Ag2NiO3 [P-3m1] by r2SCAN+U -> resistivity times mean free path along worst axis 14.6 ×10⁻¹⁶ Ω m², spin polarisation of current 100 %
gallium(III) antimonide (GaSb) [R-3m] by r2SCAN+rVV10 -> energy of formation -0.12 eV per atom [experiment: GaSb (F-43m): formation enthalpy -41.9 kJ/mol]
chalcopyrite copper aluminium disulphide by PBEsol -> lattice constant a 5.257 Å, lattice constant c 10.463 Å [experiment: a = 5.334, c = 10.444 Å]
Ba2 In1 Pt4 Sn1 [P-3m1] by SevenNet-0 (machine-learned potential) -> elastic constant C44 13.38 GPa, Poisson's ratio (Hill average) 0.347, longitudinal speed of sound in a polycrystal 3.152 km/s, transverse speed of sound in a polycrystal 1.524 km/s, elastic Debye temperature 172.1 K
Au1 Ca2 Pt3 Zn4 [P-4m2] by r2SCAN -> states at the Fermi level per eV per atom of its element (Ca 3d) 0.29, states at the Fermi level per eV per atom of its element (Pt 5d) 0.16, states at the Fermi level per eV per atom of its element (Au 5d) 0.059, states at the Fermi level per eV per atom of its element (Zn 3d) 0.009
Cu2 La1 Zn10 [Fmmm] by r2SCAN -> interband ε2 (3 eV) 11, interband ε2 (5 eV) 5.8
Ti3InO [Pm-3m] by r2SCAN -> states at the Fermi level per eV per atom of its element (Ti 3d) 0.93, states at the Fermi level per eV per atom of its element (In 5s) 0.015, states at the Fermi level per eV per atom of its element (In 5p) 0.14, states at the Fermi level per eV per atom of its element (O 2p) 0.056
Ca1 Sr11 [P4/mmm] by r2SCAN -> mean Bader charge (Sr) 0.12 e, mean Bader charge (Ca) -1.29 e